With HSE06, we obtain for NaFeGaH₆ in P312, no. 149 a calculated E_g^dir of 3.44 eV and a bandgap calculated with spin–orbit coupling (SOC) of 3.40 eV. Calculations on triclinic FeVO4 in P-1 with r2SCAN+U yield a maximum local moment m_max of 3.99 μB, a saturation magnetisation μ_0M_s of 0.00 T and an energy advantage of parallel spin alignment over the best alternative arrangement of -10 meV per magnetic atom. As measured, FeVO4 (P-1) has an ordered moment of 4.51 μB (for Fe, the largest of three sites, along the ellipse's major axis, at 2 K, by neutron diffraction). Calculations on SbAsTe3 in Pnma (at 300 K) with r2SCAN+rVV10 yield a κ_ph ∥ b of 1.4 W m⁻¹ K⁻¹. With r2SCAN, we obtain for diantimony pentoxide in Fdd2, no. 43 ((001)-plane biaxial strain: -2%) a volume per atom of 14 A^3/atom. In experiments on unstrained Sb2O5 (C2/c), the volume is 11.37 Å³/atom (diffraction). Calculations on Cs₂AgRhBr₆ in Fm3̄m, no. 225 with r2SCAN+rVV10 yield an electron band mass of 0.35 m₀. Calculations on MgTiIrTl in F4̄3m, no. 216 with PBEsol (remark: doubtful) yield a static dielectric constant of 42. With r2SCAN, we obtain for MnPd₅Zn₆ in Immm, no. 71 a saturation magnetisation μ_0M_s of 0.26 T and a spin polarization at the Fermi level of -13 %. With r2SCAN+rVV10, we obtain for CsLiLaCl5 in C2/c a volume per atom of 33 A^3/atom. With r2SCAN, we obtain for V₂Rh₃Ir₃ in P6̄m2, no. 187 a volume per atom of 14 A^3/atom. Calculations on ordered Cd₀.₈Zn₀.₂O in I4, no. 79 with r2SCAN with spin–orbit coupling (remark: The undoped crystal's own electrons and holes change the coefficient by 10 μV/K or more up to 10¹⁹ per cm³ at 300 K, up to 10²⁰ at 600 K and up to 10²⁰ at 900 K, and the second set's often at heavier doping and lower temperature too. Those values, of which some even have their sign reversed, hang on the gap, and on giving electrons and holes the same relaxation time. r2SCAN usually makes a gap too narrow. HSE06 gives these bands a gap of 1.05 eV) yield a ratio of electrical conductivity to relaxation time at room temperature without doping of 0.072 ×10¹⁸ per Ω m s, a ratio of electrical conductivity to relaxation time at 600 K without doping of 1.3 ×10¹⁸ per Ω m s and a ratio of electrical conductivity to relaxation time at 900 K without doping of 3.9 ×10¹⁸ per Ω m s. With r2SCAN+U, we obtain for Fe2B2O5 in P-1 a B/G ratio of 3.08, a compressional wave velocity of 6.94 km s⁻¹, a transverse sound velocity of 3.30 km s⁻¹, an average acoustic velocity of 3.71 km s⁻¹, a Debye temperature of 511 K and a minimum lattice contribution to the thermal conductivity of 1.6 W m⁻¹ K⁻¹. With DD-RSH-CAM, we obtain for an In-on-Cd substitution in Cu₂CdSnSe₂S₂ in Fmm2, no. 42 a (+1/0) CTL above the VBM of 1.14 eV and a (+1/0) CTL below the CBM of 0.00 eV.